First-principles data

Within DFT-HSE06, monoclinic Cu2GeS3 is found to have a computed bandgap energy of 1.35 eV. In the lab, Cu2GeS3 (Cc) shows a band gap of 1.59 eV (exciton photoluminescence).
GeBr2 in Cmce was studied in DFT-HSE06, where its computed bandgap energy equals 2.85 eV.
Pt4Zn in I4/m was studied in DFT-r2SCAN, where its computed bandgap energy equals 0.00 eV.
Within AM05, CdSiPBi in I212121 (-1.2% uniaxial strain along [010]) is found to have a computed bandgap energy of 0.00 eV.
Zr3Ni8Au in P3m1 was studied in DFT-r2SCAN, where its computed bandgap energy equals 0.00 eV.
Within DFT-HSE06, TlMoH2Cl8 in P-1 is found to have a computed bandgap energy of 1.22 eV.
Ba4NiSbO8 in Cmmm was studied in DFT-HSE06, where its computed bandgap energy equals 2.04 eV.
BaAgAsS3 in C2/m was studied in DFT-HSE06, where its computed bandgap energy equals 1.99 eV.